Simulation summary

GeO7Sr3Ti [I4mm] by r2SCAN => ion-clamped dielectric constant 4.39, wavenumber of the lowest optical phonon at the Γ point 96 cm-1, highest zone-centre vibrational frequency including the LO shift 734 cm-1, lowest IR-active phonon frequency 96 cm-1, Δn(0) 3.36
vacancy-ordered double perovskite Cs2SnBr6 [Fm-3m] by r2SCAN and r2SCAN+rVV10 => ion-clamped dielectric constant 3.38, vibrational part of the static dielectric constant 2.29, n 1.84, birefringence δ 0.000, normal-incidence reflectance below the band gap 0.087, electronic contribution to the polarizability 33.1 Å³ per formula unit
Fe4MgNiO8 [C2/m] by HSE06 => ion-clamped dielectric constant 5.02, n 2.24, birefringence δ 0.050, normal-incidence reflectance below the band gap 0.146, electronic contribution to the polarizability 20.0 Å³ per formula unit
CuO [P42/mmc] by r2SCAN and PBEsol+U => ion-clamped dielectric constant 8.49, vibrational part of the static dielectric constant 2.30, n 2.91, birefringence δ 0.505, normal-incidence reflectance below the band gap 0.239, electronic contribution to the polarizability 3.67 Å³ per formula unit; vs experimental value: CuO (C2/c): electronic permittivity = 6.45 (polycrystal, ellipsometry), refractive index = 2.63 (at 589 nm, 298 K); CuO (tenorite, C2/c): size of the birefringence = 0.54 (single crystal)
Ca2Nb3O8 [C2/m] by PBEsol+U => ion-clamped dielectric constant 5.31, vibrational part of the static dielectric constant 13.7, n 2.30, birefringence δ 0.636, normal-incidence reflectance below the band gap 0.156, electronic contribution to the polarizability 24.3 Å³ per formula unit
CuGaSTe [Cc] by HSE06 => ion-clamped dielectric constant 8.19, n 2.86, birefringence δ 0.038, normal-incidence reflectance below the band gap 0.232, electronic contribution to the polarizability 15.2 Å³ per formula unit
LaO2SeY [P2_1/m] by r2SCAN => ion-clamped dielectric constant 4.98, vibrational part of the static dielectric constant 11.6, n 2.23, birefringence δ 0.108, normal-incidence reflectance below the band gap 0.145, electronic contribution to the polarizability 13.8 Å³ per formula unit
BaZnSiO4 (barium zinc orthosilicate) [P6_3] by HSE06 => ion-clamped dielectric constant 2.89, n 1.70, birefringence δ 0.013, normal-incidence reflectance below the band gap 0.067, electronic contribution to the polarizability 9.63 Å³ per formula unit
La2MgNbO6 [P2_1/c] by HSE06 => ion-clamped dielectric constant 4.66, n 2.16, birefringence δ 0.051, normal-incidence reflectance below the band gap 0.135, electronic contribution to the polarizability 16.9 Å³ per formula unit
CaMo2O7 [P2_1] by r2SCAN => ion-clamped dielectric constant 2.78, vibrational part of the static dielectric constant 3.01, n 1.67, birefringence δ 0.101, normal-incidence reflectance below the band gap 0.062, electronic contribution to the polarizability 16.4 Å³ per formula unit
B4Cd3O12Pb3 [P6_3/m] by HSE06 => ion-clamped dielectric constant 3.71, n 1.93, birefringence δ 0.014, normal-incidence reflectance below the band gap 0.100, electronic contribution to the polarizability 34.5 Å³ per formula unit
MgNiO6Pt2 [Cmmm] by r2SCAN+U => ion-clamped dielectric constant 7.69, vibrational part of the static dielectric constant 3.59, n 2.77, birefringence δ 0.194, normal-incidence reflectance below the band gap 0.221, electronic contribution to the polarizability 17.4 Å³ per formula unit
Al2GaO6Sc [C2/c] by HSE06 => ion-clamped dielectric constant 3.31, n 1.82, birefringence δ 0.060, normal-incidence reflectance below the band gap 0.085, electronic contribution to the polarizability 11.0 Å³ per formula unit
51R-silicon carbide by r2SCAN => ion-clamped dielectric constant 6.61, vibrational part of the static dielectric constant 3.32, n 2.57, birefringence δ 0.040, normal-incidence reflectance below the band gap 0.194, electronic contribution to the polarizability 3.21 Å³ per formula unit; vs experimental value: SiC (hexagonal (synthetic moissanite), P63mc): size of the birefringence = 0.043 (single crystal, at 589 nm); SiC (phase not stated): electronic permittivity = 6.7 (approximate), refractive index = 2.67 (at 589 nm)
Na5Nd4Ge4O16F [I-4] by r2SCAN => ion-clamped dielectric constant 3.19, vibrational part of the static dielectric constant 9.71, n 1.79, birefringence δ 0.027, normal-incidence reflectance below the band gap 0.079, electronic contribution to the polarizability 41.5 Å³ per formula unit
K2Mo2O5(C2O4)2·2H2O [P21/c] by HSE06 => ion-clamped dielectric constant 2.69, n 1.64, birefringence δ 0.205, normal-incidence reflectance below the band gap 0.059, electronic contribution to the polarizability 29.0 Å³ per formula unit